{"compound": "cubic SrF2", "experimental value": "volume = 16.26 Å³/atom (diffraction)", "method": "r2SCAN+rVV10", "atomic volume [Å³/atom]": 16.0}
{"compound": "monoclinic RbC2O2", "space_group": "No. 12", "method": "r²SCAN", "remark": "doubtful: it relaxed to a cell whose proportions differ from the given one's by over 8%", "atomic volume [Å³/atom]": 16.4}